First-principles data

K2SrCd2S4 [C2/m] was studied in r2SCAN+rVV10 shifted to the HSE06 gap, where its index of refraction at 589 nm for light polarized 12° from the c-axis equals 2.16, its index of refraction along b at a wavelength of 589 nm equals 2.19 and its refractive index n at 32° from [100] (λ = 589 nm) equals 2.21.

Ba4Pt9In13 [P-6m2] was studied in r²SCAN, where its DOS at EF equals 0.43 per eV per atom.

Mg14SnBi [Amm2] was studied in r²SCAN, where its bare plasma frequency ωpl equals 5.17 eV, its root mean square (RMS) electron velocity on the Fermi surface equals 8.07 ×10⁵ m/s, its resistivity–mean free path product (ρλ) equals 15.7 ×10⁻¹⁶ Ω m², its ωp,min equals 4.98 eV, its maximum plasma frequency equals 5.30 eV and its ρ × λ (best axis) equals 14.9 ×10⁻¹⁶ Ω m².

Within r2SCAN+U, CsCoF4 [P-1] is found to have a computed minimum vertical gap between the valence and conduction bands of 2.51 eV.

Within HSE06+SOC, electrons in the conduction band of SrAgSeF [P4/nmm] is found to have a Seebeck coefficient at 600 K and a carrier concentration of 1e+18 cm⁻³ of -430 μV/K, a Seebeck coefficient at 600 K and a carrier concentration of 1e+19 cm⁻³ of -238 μV/K and a Seebeck coefficient at 600 K and a carrier concentration of 1e+20 cm⁻³ of -86 μV/K.

Within r2SCAN+D3(BJ), C4H4N8 [P21/c] (at 4 GPa) is found to have a V/N of 8.6 Å3/atom. Experiment gives C4H4N8 (P21/c) at ambient pressure a volume of 10.52 Å³/atom (293 K, diffraction).

Pb2NbO2(SeO3)2Cl [P21] was studied in r²SCAN, where its ε(0) equals 23.1.

WPO5 [P212121] was studied in r2SCAN+U, where its ratio of bulk to shear moduli (K/G) equals 1.44, its longitudinal acoustic velocity equals 5.27 km/s, its transverse sound velocity equals 3.16 km/s, its mean sound speed equals 3.50 km/s, its θ_Debye equals 421 K and its minimum lattice thermal conductivity equals 1.1 W m-1 K-1.

Na3MnAs2 [Ibam] was studied in r²SCAN, where its local magnetic moment on Mn equals 3.85 μB and its local magnetic moment on As equals -0.10 μB.

Within r²SCAN, Y6Ru2Ag [Immm] is found to have a bare Drude plasma energy of 1.55 eV, a minimum unscreened plasma energy over polarizations of 1.28 eV, a ħω of the lowest plasmon of 11.31 eV, a LSPR quality factor −ε′/ε″ (λ = 633 nm) of 0.06, a fraction of incident sunlight absorbed by an opaque specimen of 42 % and a VLT (10 nm film) of 22 %.

Pd8Cu2Te [C2/m] was studied in r²SCAN, where its C46 equals -3.3 GPa.

Within r²SCAN, Al8Si [I4/mmm] is found to have an a-axis resistivity at 300 K of 4.3 μΩ-cm and a c-axis resistivity at 300 K of 4.5 μΩ-cm.